Formula, Symmetry, Case, Theory, Result, measured
Al3 Fe1 Si2 Zr3, "P-62m, no. 189", -, PBEsol+DMFT, electronic specific heat coefficient 14.031 mJ/(mol K²), -
Mg2 Pt4 Si3 Zn1, "P-4m2, no. 115", -, r2SCAN meta-GGA, ΔE_hull 100 meV atom⁻¹; cohesive energy (E_coh) 4.84 eV per atom; electronic density of states at the Fermi level N(EF) 0.33 per eV per atom; bare electronic specific heat coefficient γ 7.7 mJ/(mol K²); crystal density 9.91 g/cc; formation enthalpy with spin-orbit coupling -0.661 eV per atom, -
Ta4 Ti1, "R-3m, no. 166", biaxially strained by -3.6% in the (0001) plane, PBEsol+DMFT, electronic specific heat coefficient 20.575 mJ/(mol K²), -
Ba2 Ga3 Sr2, "C2/m, no. 12", -, r2SCAN meta-GGA, ΔE_hull 96 meV atom⁻¹; cohesive energy (E_coh) 2.65 eV per atom; electronic density of states at the Fermi level N(EF) 0.69 per eV per atom; bare electronic specific heat coefficient γ 11.34 mJ/(mol K²); crystal density 4.27 g/cc, -
In3 Mg4, "I4/mmm, no. 139", -, r2SCAN meta-GGA, ΔE_hull 64 meV atom⁻¹; cohesive energy (E_coh) 2.07 eV per atom; electronic density of states at the Fermi level N(EF) 0.36 per eV per atom; bare electronic specific heat coefficient γ 5.88 mJ/(mol K²); crystal density 4.48 g/cc, -
K2AuP, Cmcm, -, DFT (PBEsol), lowest optical phonon frequency at Γ (imaginary shown as negative) 48.87 cm-1; average linear thermal expansion coefficient at 300 K 33.09 ppm/°C; Grüneisen coefficient at a temperature of 300 K 1.570; Cp(300 K) 100.16 J/(mol K); entropy S at T = 298.15 K 170.60 J/(mol K), -
MAX-phase Ti2CGe, -, -, PBEsol+DMFT, electronic specific heat coefficient 5.024 mJ/(mol K²), "Sommerfeld coefficient = 4.8 mJ/(mol K²) (at low temperatures, from the heat capacity)"
Ag2 La7 Pt2, "Imm2, no. 44", -, r2SCAN meta-GGA, ΔE_hull 48 meV atom⁻¹; cohesive energy (E_coh) 4.62 eV per atom; electronic density of states at the Fermi level N(EF) 0.92 per eV per atom; bare electronic specific heat coefficient γ 23.8 mJ/(mol K²); crystal density 7.70 g/cc; formation enthalpy with spin-orbit coupling -0.554 eV per atom, -
B3 V2, "Cmcm, no. 63", -, r2SCAN meta-GGA, Cv (T = 50 K) 1.5 J/(mol K); Cv (T = 100 K) 16.0 J/(mol K); Cv (T = 200 K) 51.5 J/(mol K); Cv (T = 298 K) 77.0 J/(mol K); Cv (T = 600 K) 108.0 J/(mol K); Cv (T = 1000 K) 118.0 J/(mol K), heat capacity = 83 J/(mol K) (298 K)
BaCaZn4, Immm, -, r2SCAN meta-GGA, ΔE_hull 52 meV atom⁻¹; cohesive energy (E_coh) 1.89 eV per atom; electronic density of states at the Fermi level N(EF) 0.62 per eV per atom; bare electronic specific heat coefficient γ 8.82 mJ/(mol K²); crystal density 4.87 g/cc, -
Ge3 Ir1 La1, "I4mm, no. 107", -, "r2SCAN, harmonic", "harmonic vibrational entropy at 298 K from r2SCAN 184.0 J/(mol K); ω_max(Γ) (r2SCAN, no LO-TO splitting) 252 cm-1; phonon ω_min (r2SCAN, negative if imaginary, else 0) 0 cm-1; lowest optical phonon frequency ω_opt(Γ) in r2SCAN (< 0 if imaginary) 93 cm-1; average phonon frequency (r2SCAN) 145 cm-1; r2SCAN ZPE 27.0 meV atom⁻¹", -
Cu1 O1 Ti2 Zr1, "I4/mcm, no. 140", -, PBEsol+DMFT, electronic specific heat coefficient 14.170 mJ/(mol K²), -
La1 Te3 Y1, "Cmcm, no. 63", -, "r2SCAN, harmonic", "harmonic vibrational entropy at 298 K from r2SCAN 229.0 J/(mol K); ω_max(Γ) (r2SCAN, no LO-TO splitting) 181 cm-1; phonon ω_min (r2SCAN, negative if imaginary, else 0) 0 cm-1; lowest optical phonon frequency ω_opt(Γ) in r2SCAN (< 0 if imaginary) 44 cm-1; average phonon frequency (r2SCAN) 100 cm-1; r2SCAN ZPE 18.7 meV atom⁻¹", -
Ga12 Ge1 Y4, "Im-3m, no. 229", -, r2SCAN meta-GGA, ΔE_hull 80 meV atom⁻¹; cohesive energy (E_coh) 3.68 eV per atom; electronic density of states at the Fermi level N(EF) 0.57 per eV per atom; bare electronic specific heat coefficient γ 22.6 mJ/(mol K²); crystal density 6.36 g/cc, -
In2 Lu1 Ni1, "Cmcm, no. 63", -, PBEsol+DMFT, electronic specific heat coefficient 4.100 mJ/(mol K²), -
Nb1 Si2 Ta2 Zr1, "I4mm, no. 107", -, PBEsol+DMFT, electronic specific heat coefficient 4.896 mJ/(mol K²), -